Experimental results

Ca5P3O12F (P63/m, 42 atoms per cell, diffraction) | experimental | volume of the unit cell 525.5 Å³, or 12.51 Å³ per atom
DySF (PbFCl type, P4/nmm, 6 atoms per cell, X-ray powder diffraction) | experimental | volume of the unit cell 97.45 Å³, or 16.24 Å³ per atom
C4H10PONCl2 (P21/c, 76 atoms per cell, 173 K, diffraction) | experimental | volume of the unit cell 870.1 Å³, or 11.45 Å³ per atom
C9H8N2S5 (P-1, Z = 2, 120 K, diffraction) | experimental | volume of the unit cell 629.9 Å³, or 13.12 Å³ per atom